DFT results

## tetragonal RhPt3Cu2 in P4/mmm, no. 123
r²SCAN + spin-orbit coupling results
spin magnetisation: 0.23 T

## tetragonal Ni2MnIn in I4/mmm, no. 139
r²SCAN + spin-orbit coupling results
spin magnetisation: 1.05 T
lab value: Ni2MnIn (Fm-3m): saturation moment per atom = 1.143 μB (low-temperature magnetization)

## Co2MnAl in P4/mmm
r²SCAN + spin-orbit coupling results
spin magnetisation: 1.05 T
lab value: Co2MnAl (Fm-3m): saturation magnetisation = 0.988 T (bulk)

## orthorhombic Fe5Co6Ir in Cmmm, no. 65
r²SCAN + spin-orbit coupling results
spin magnetisation: 2.23 T